DFT-r2SCAN run on Si3C [P-4m2] finished: states at the Fermi level = 0.073 per eV per atom
DFT-r2SCAN run on Ti2Rh6B [Fm-3m] finished: states at the Fermi level per eV per atom of its element (Ti 3d) = 0.20, states at the Fermi level per eV per atom of its element (Rh 4d) = 0.71, states at the Fermi level per eV per atom of its element (B 2p) = 0.073
PET-OMAD-S (machine-learned potential) run on AuSbAs [P213] finished: longitudinal speed of sound in a polycrystal = 3.601 km/s, transverse speed of sound in a polycrystal = 1.707 km/s, elastic Debye temperature = 203.3 K
DFT-r2SCAN run on Ag3BS4 [Pmn21] finished: formation energy = -0.15 eV/atom
DFT-HSE06 run on chalcopyrite CuAlS2 [I-42d], +0.5% biaxial strain in the (001) plane finished: volume = 18.6 Å³/atom; vs observed: unstrained CuAlS2 (I-42d): volume 18.57 Å³/atom (diffraction)
DFT-r2SCAN run on Sc10Ge3As3 [P-62m] finished: shear modulus = 67.7 GPa, Young's modulus = 163 GPa, Poisson ratio = 0.21, density = 4.69 g/cm³, hydrostatic bulk modulus = 91.8 GPa, universal anisotropy index = 0.06
r²SCAN+rVV10 shifted to the HSE06 gap run on C7H16N2O4 [P21] finished: onset of direct absorption at 1 per μm = 6.40 eV, calculated onset above band gap = 0.00 eV, onset of direct absorption at 10 per μm = 6.48 eV, direct absorption at 589 nm = 0.00 per μm, efficiency of an ideal solar cell 0.5 μm thick by direct absorption = 0.0 %
r²SCAN with spin–orbit coupling run on TlBiP2S7 [P2_1/c] finished: valence spin splitting = 0.00 meV, valence spin splitting coefficient α = 0.00 eV Å, conduction spin splitting = 0.00 meV, conduction spin splitting coefficient α = 0.00 eV Å
DFT-r2SCAN run on CrMnRhGa [F-43m] finished: electrons per atom (filled shells, Ga 4s) = 1.2, band centre from the Fermi level (filled shells, Ga 4s) = -7.35 eV, electrons per atom (filled shells, Ga 4p) = 2.6, band centre from the Fermi level (filled shells, Ga 4p) = -3.63 eV
DFT-r2SCAN run on Ca2ZnAsP [P2_1/m] finished: elastic constant (C11) = 81.5 GPa, elastic constant (C12) = 46.4 GPa, elastic constant (C13) = 42.8 GPa, elastic constant (C22) = 111 GPa, elastic constant (C23) = 22.3 GPa, elastic constant (C33) = 92.1 GPa
r²SCAN with HSE06 band edges run on La(CN2)Cl [P21/m], Cl on N's site, site 2e at 0.12 0.25 0.88, in equilibrium with the phases into which the crystal would decompose (remark: further charges may be stable) finished: formation energy with Fermi level in mid gap = 3.30 eV
DFT-r2SCAN run on Ba3Ni2Zn [Pnma] finished: field gradient Vzz (Zn) = 5.21 ×10²¹ V/m², field gradient's asymmetry (Zn) = 0.59, quadrupole coupling size (Zn) = 15.4 MHz, highest NQR line (Zn) = 4.35 MHz
DFT-r2SCAN run on PdGa2O3 [R3m] (remark: the magnetic order is undecided) finished: largest atomic moment = 0.41 μB, magnetisation = 0.00 T, size of the spin polarisation at Fermi level = 0.00 %, lead of parallel spins over the best other order = -1 meV per magnetic atom
r²SCAN+rVV10 run on EuPb2Bi [P4/mmm] finished: reflectance (450 nm) = 69 %, reflectance (550 nm) = 75 %, reflectance (633 nm) = 74 %, reflectance (650 nm) = 74 %
r²SCAN+rVV10 run on C16H11F3O [P-1] finished: formation energy = -0.25 eV/atom
DFT-r2SCAN run on CaRuAl11 [C2/m] finished: elastic constant (C11) = 172 GPa, elastic constant (C12) = 54.8 GPa, elastic constant (C13) = 61.3 GPa, elastic constant (C22) = 179 GPa, elastic constant (C23) = 69.2 GPa, elastic constant (C33) = 134 GPa
r²SCAN+U run on CoV2O6 [C2/c] finished: mean electron effective mass = 5.80 m_e
r²SCAN+rVV10 run on La3InTe6 [Cmc2_1] finished: electrons per atom (filled shells, Te 5s) = 1.7, band centre from the valence band top (filled shells, Te 5s) = -10.28 eV, electrons per atom (filled shells, Te 5p) = 4.5, band centre from the valence band top (filled shells, Te 5p) = -1.83 eV
DFT-r2SCAN run on MgRhAu [Cm] (remark: metallic, and in good metals electrons carry most of the heat) finished: bulk over shear modulus = 2.80, longitudinal sound speed = 4.29 km/s, transverse sound speed = 2.11 km/s, mean sound speed = 2.37 km/s, Debye temperature = 281 K, minimum lattice thermal conductivity = 0.75 W/(m K)
DFT-r2SCAN run on Ti3Mn2Ir [P4/mmm] finished: plasma frequency = 4.03 eV, rms Fermi velocity = 4.45 ×10⁵ m/s, resistivity times mean free path = 14.8 ×10⁻¹⁶ Ω m², lowest plasma frequency = 3.36 eV, highest plasma frequency = 4.33 eV, resistivity times mean free path along best axis = 12.5 ×10⁻¹⁶ Ω m²
DFT-r2SCAN run on Sr2PtZn [P2_1/m], (010)-oriented surface, 6.6 Å thick film finished: work function = 2.76 eV
DFT-r2SCAN run on Zr4GaSi [P4/mcc] finished: interband ε2 (0.5 eV) = 57, interband ε2 (0.75 eV) = 39, interband ε2 (1 eV) = 33, interband ε2 (1.25 eV) = 24, interband ε2 (1.5 eV) = 20, interband ε2 (2 eV) = 17
MS0 run on Cd4SnS5 [I4/mmm], pressure: 0.5 GPa finished: volume = 21.1 Å³/atom
DFT-HSE06 run on B2PN [P-4m2] finished: volume = 8.6 Å³/atom
r²SCAN+rVV10, against HSE06's band edges run on h-boron nitride, substitutional Cd impurity at the B site (CdB) finished: defect's acceptor level, above the valence-band top = 3.03 eV, defect's deepest level, from the nearer band edge = 2.49 eV, peak of the defect's emission = 2.07 eV, defect's classical barrier to capture = 2.53 eV
r²SCAN+rVV10 run on Mo3Ga(110)/ZnSe(110) interface finished: shortest distance across = 2.52 Å, interface dipole = -0.65 eV
revPBE+D3 run on Ti4Ni2O [Fd-3m] finished: spin moment of Ti = 0.12 μB
DFT-r2SCAN run on CaAl2O4 [P63], neutral O vacancy, site 6c at 0.12 0.38 0.51, O-rich finished: formation energy = 6.46 eV
DFT-r2SCAN run on CaCu5-type ThNi5 finished: mean Bader basin volume (Th) = 20.0 Å³, mean Bader basin volume (Ni) = 12.5 Å³
DFT-HSE06 run on BiMgTaO5 [P2_1/c] finished: calculated band gap = 4.85 eV
r²SCAN+rVV10 run on Sr2SeCl2 [R-3m] finished: distance to the next valence band = 0.00 eV
DFT-r2SCAN run on Ba2Sr2Ca3 [P-1] finished: nearest neighbours (Ba–Ca) = 4.03 Å, nearest neighbours (Sr–Ca) = 4.03 Å